DFT results

compound	space group	system	theory	V/N [Å³ per atom]	experiment
AlAg6Cd	P4/mmm, no. 123	-	DFT (PBEsol)	16.8	-
indium monosulfide	I4/mmm, no. 139	at p = 1 GPa	PET-OMat-S (machine-learned potential)	22.5	InS (Pnnm) at ambient pressure: volume = 23.29 Å³/atom (diffraction)